Calculations on beta-TaON in P21/c with GW (G0W0@r²SCAN) yield a calculated electronic band gap of 3.04 eV. When TaON (P21/c) is measured, the band gap is 2.4 eV (powder, diffuse reflectance).
With GGA-PBEsol, we obtain for SrAg2Se2 in P-3m1 a lowest Γ-point phonon frequency excluding acoustic modes (imaginary reported as negative) of 50.04 1/cm.
Calculations on CaV2O6 in Pmn21 with r²SCAN+SOC yield a VB spin splitting of 0.00 meV and a spin splitting Δ_CB of 6 meV.
With r2SCAN meta-GGA, we obtain for Rb4IrO6 in R-3c an average Bader volume of Rb of 26.0 Å^3, an average Bader volume of Ir of 9.6 Å^3 and an average Bader volume of O of 16.0 Å^3.
Calculations on a neutral As vacancy defect (site 1 of 4) in Ga6AlP3As4 in Cm (42-site supercell, all Δμ = 0 relative to the elemental phases) with r2SCAN meta-GGA yield a ΔE_f of 3.55 eV.
With HSE06 hybrid DFT, we obtain for NdPaC2 in P2/m a volume of 17.9 A^3/atom.
With r2SCAN meta-GGA, we obtain for BaLaMgTaO6 in F-43m a distance to the convex hull of 58 meV per atom, a cohesive energy (E_coh) of 6.60 eV/atom, a crystal density of 7.35 g/cm3 and a ΔE_f with SOC of -3.331 eV/atom.
Calculations on Y2Au3Al5 in Ibam with r2SCAN meta-GGA yield an Y 4d projected DOS at the Fermi level (states/eV per Y atom) of 0.71, an Au 5d projected DOS at the Fermi level (states/eV per Au atom) of 0.077 and an Al 3p projected DOS at the Fermi level (states/eV per Al atom) of 0.28.